Formula; Space group; Case; Theory; Remark; Computed energy band gap [eV]; expt.
MgCsPO4; No. 62; -; HSE06; -; 6.29; -
TiW2SiC4; No. 156; -; PBEsol; -; 0.00; -
V3RbFr2F12; No. 148; -; HSE06; -; 3.35; -
Ba6Al4B14O33; No. 2; -; r²SCAN0; -; 7.35; -
GeC; No. 187; -; HSEsol; -; 1.19; -
PbFeB2O6; No. 148; -; HSE06; -; 0.56; -
WY6O12; No. 148; +3% biaxial strain in the (11-20) plane, other dimensions held; HISS+SOC; -; 5.26; -
BiLiS2; No. 227; -; G0W0 with spin-orbit coupling; -; 1.90; -
Pb4O8BP; No. 14; -; HSE06; -; 3.91; -
Zn3CdS3Se; No. 160; -; HSE06; -; 2.62; -
Hg3AsS4Cl; No. 186; -; HSE06; -; 2.33; optical gap = 2.41 eV (taken as an indirect gap, at room temperature, from a Tauc plot of absorption, on a single crystal)
Sc2SrSe4; No. 10; -; HSE06; -; 1.60; -
NdPr2LaN4; No. 10; -; HSE06; 4f levels left out; 0.62; -
Fr2TlAuCl6; Fm-3m; -; r²SCAN+rVV10; -; 0.00; -
CsPO2N2H4; No. 96; -; an optimally tuned hybrid with spin-orbit coupling; -; 8.31; -
CdAg2SiS4; No. 31; -; GW (G0W0@r²SCAN); -; 2.38; band gap = 2.56 eV (powder, diffuse reflectance)
GaCoNd3Se7; No. 173; -; HSE06; 4f levels left out; 2.21; -
Ag3NiCo3Ru; No. 1; P1 order with 53% unlike pairs; HSE06; -; 0.00; -
Pb2CdHgCa4; No. 166; -; r2SCAN; -; 0.00; -
In4CdSb4S; No. 160; -; HSE06; without spin-orbit coupling; 0.28; -
Zn2GeSiAs4; I-4; -; HSE06; -; 1.41; -
In2RuHf6; No. 189; -; r2SCAN; -; 0.00; -
CdMg5O6; No. 164; -; HSE06; -; 4.11; -
RuNi8S8; No. 225; -; HSE06; -; 0.00; -
ScLiGe2O6; No. 14; -; HSE06; -; 5.70; -
NpGaIn2Br6; No. 146; -; HSE06; -; 3.28; -
C7H5NO5; No. 2; -; r²SCAN+rVV10; -; 2.66; -
ScNi2Ac3O9; No. 164; -; HSE06; -; 0.00; -
Pt13Co3; No. 38; -; r2SCAN; -; 0.00; -
SnInSe3; No. 162; -; HSE06+D3; -; 0.87; -
RhNaSi2O6; No. 15; -; HSE06; -; 3.80; -
RbCs2I3; No. 71; (100) slab, 10.6 Å film; HSE06; -; 4.37; -